Computed values

Formula	Space group	System	Theory	Remark	Result	lab value
MnN4H8Cl2	C2/m	-	HSE	-	calculated largest energy gap near the Fermi level 4.857 eV; calculated HOMO-LUMO gap 4.857 eV; maximum atom-resolved spin moment 4.505 μB	-
Cd3ZnS2Se2	Cmm2	-	optPBE-vdW	-	calculated largest energy gap near the Fermi level 0.859 eV; calculated HOMO-LUMO gap 0.859 eV	-
orthorhombic ZnSiN2	-	Mn on the Si site, on 1 of 8 sublattice sites	M05	-	calculated largest energy gap near the Fermi level 2.612 eV; calculated HOMO-LUMO gap 2.612 eV; total spin magnetic moment of the cell 3 μB; maximum atom-resolved spin moment 2.967 μB	-
LiBaBi	P63/mmc	neutral Ba on the Li site, periodic cell with 24 atoms	r²SCAN	doubtful	calculated largest energy gap near the Fermi level 0.998 eV; calculated HOMO-LUMO gap 0.000 eV	-
Cs2BaCd2Se4	C2/m	Cl on the Se site (3-fold site), on 1 of 12 sublattice sites	HSE	-	calculated largest energy gap near the Fermi level 1.014 eV; calculated HOMO-LUMO gap 0.620 eV; total spin magnetic moment of the cell 1 μB; maximum atom-resolved spin moment 0.158 μB	-
BiAs3Se6	P21/m	P on the Se site (site 2 of 6), on 1 of 24 sublattice sites	GGA-PBEsol	-	calculated largest energy gap near the Fermi level 0.486 eV; calculated HOMO-LUMO gap 0.000 eV	-
InAlSb2	P-4m2	-	evGW0@r2SCAN	-	calculated largest energy gap near the Fermi level 1.198 eV; calculated HOMO-LUMO gap 1.198 eV	-
Sc3In3AlN7	R3m	neutral Sc on the In site (site 2 of 3), periodic cell with 42 atoms	evGW0@r2SCAN	-	calculated largest energy gap near the Fermi level 2.247 eV; calculated HOMO-LUMO gap 2.247 eV	-
Ba2V3O9	P21	P on the vanadium site (site 1 of 3), on 1 of 6 sublattice sites	r2SCAN0	doubtful	calculated largest energy gap near the Fermi level 4.159 eV	-
hexagonal ZnIn2S4	P-3m1	-	rev-vdW-DF2	-	calculated largest energy gap near the Fermi level 0.260 eV; calculated HOMO-LUMO gap 0.260 eV	ZnIn2S4 (layered): band gap = 2.87 eV (300 K, E perpendicular to c, absorption)
Ba2ZnSe3	Pnma	-	HSE	-	calculated largest energy gap near the Fermi level 2.658 eV; calculated HOMO-LUMO gap 2.658 eV	-
gamma-Y2Si2O7	-	S on the O site (site 3 of 4), 2.38% S doping	optB88-vdW	-	calculated largest energy gap near the Fermi level 4.558 eV; calculated HOMO-LUMO gap 4.558 eV	-
2H-CuAlO2	P63/mmc	-	PBEsol+U+D3(BJ)	-	calculated largest energy gap near the Fermi level 2.145 eV; calculated HOMO-LUMO gap 2.145 eV	-
ordered CdS0.875Se0.125	Pmm2	Mn on the Cd site (site 2 of 6), on 1 of 16 sublattice sites	HSE12	-	calculated largest energy gap near the Fermi level 2.239 eV; calculated HOMO-LUMO gap 2.239 eV; total spin magnetic moment of the cell 5 μB; maximum atom-resolved spin moment 4.529 μB	-
MgB7	C2/m	N on the B site (site 2 of 5), on 1 of 56 sublattice sites	DD-r2SCANH	-	calculated largest energy gap near the Fermi level 1.157 eV; calculated HOMO-LUMO gap 0.771 eV	undoped MgB7 (Imma): band gap = 1.9 eV (single crystal, UV-vis spectroscopy)
anatase TiO2	-	-	ωB97X	-	calculated largest energy gap near the Fermi level 8.568 eV; calculated HOMO-LUMO gap 8.568 eV	band gap = 3.2 eV (anatase)
Sr3SiO	Pnma	-	r2SCAN0	-	calculated largest energy gap near the Fermi level 1.501 eV; calculated HOMO-LUMO gap 1.501 eV	optical gap = 0.84 eV (from a Tauc plot for a direct gap, at room temperature, by diffuse reflectance, on a pressed powder)
Mn2Sn3O8	C2/m	P on the O site (next to 3 Sn), on 1 of 16 sublattice sites	HISS	doubtful	calculated largest energy gap near the Fermi level 2.203 eV	-
Ba2CaPd3O6	Fmmm	Cu on the Pd site (site 2 of 2), on 1 of 6 sublattice sites	DD-r2SCANH	-	calculated largest energy gap near the Fermi level 3.569 eV; calculated HOMO-LUMO gap 3.569 eV; total spin magnetic moment of the cell 1 μB; maximum atom-resolved spin moment 0.648 μB	-
Zn3STe2	P63mc	neutral interstitial H, periodic cell with 36 atoms	HSE	-	calculated largest energy gap near the Fermi level 0.628 eV; calculated HOMO-LUMO gap 0.628 eV; total spin magnetic moment of the cell 1 μB; maximum atom-resolved spin moment 0.122 μB	-
Mo4S2Se3Te3	P1	-	r2SCAN0	-	calculated largest energy gap near the Fermi level 1.960 eV; calculated HOMO-LUMO gap 1.960 eV	-
ordered Hg0.4Zn0.6S	Cm	Ga on the Zn site (site 3 of 3), on 1 of 9 sublattice sites	rev-vdW-DF2	-	calculated largest energy gap near the Fermi level 0.537 eV; calculated HOMO-LUMO gap 0.000 eV	-
Sb2SSeTe	P1	neutral Se vacancy (site 1 of 3), 30-atom cell	HSE06+D3(BJ)	-	calculated largest energy gap near the Fermi level 0.948 eV; calculated HOMO-LUMO gap 0.948 eV	-
AuGaSe2	P42/m	neutral Se vacancy, periodic cell with 32 atoms	DD-r2SCANH	-	calculated largest energy gap near the Fermi level 3.280 eV; calculated HOMO-LUMO gap 3.280 eV	-
GaAl5As4Sb2	P2	-	r²SCAN	-	calculated largest energy gap near the Fermi level 1.129 eV; calculated HOMO-LUMO gap 1.129 eV	-
SrZnO2	P3121	neutral Sr vacancy, periodic cell with 36 atoms	DD-RSH-CAM	-	calculated largest energy gap near the Fermi level 2.844 eV; calculated HOMO-LUMO gap 1.828 eV; total spin magnetic moment of the cell 2 μB; maximum atom-resolved spin moment 0.713 μB	SrZnO2 (Pnma): band gap = 3.95 eV (nanostructure, optical absorption edge)
BaCu3InS4	Ama2	Cd substituting for In, 1 in 4	HSE	-	calculated largest energy gap near the Fermi level 1.867 eV; calculated HOMO-LUMO gap 0.000 eV	undoped BaCu3InS4 (Ama2): band gap = 2.02 eV (UV-vis diffuse reflectance)
palmierite-type Ba3V2O8	-	-	TPSS	-	calculated largest energy gap near the Fermi level 3.899 eV; calculated HOMO-LUMO gap 3.899 eV	optical gap = 4.0 eV (rhombohedral, fundamental absorption boundary, optical absorption)
NaIn2BiI6	R3	neutral In vacancy (site 1 of 2), periodic cell with 30 atoms	DSH	doubtful	calculated largest energy gap near the Fermi level 1.495 eV	-
Ag3TaSe2Te2	Cmm2	-	HSE	-	calculated largest energy gap near the Fermi level 2.020 eV; calculated HOMO-LUMO gap 2.020 eV	-
Cd7ZnS6Se2	P3m1	neutral S vacancy (site 6 of 6), periodic cell with 48 atoms	HSE	-	calculated largest energy gap near the Fermi level 1.808 eV; calculated HOMO-LUMO gap 1.808 eV	-
Hf2ZrTi2S10	P3m1	-	HSE12	-	calculated largest energy gap near the Fermi level 1.365 eV; calculated HOMO-LUMO gap 1.365 eV	-